Simulation summary

zinc-blende BP (F-43m); DFT-HSE06; Debye temperature 1103 K [experimental value: Debye temperature = 985 K]
half-Heusler titanium nickel tin (F-43m); PBE0; Debye temperature 421 K [experimental value: Debye temperature = 417 K (calorimetric, low-temperature specific heat)]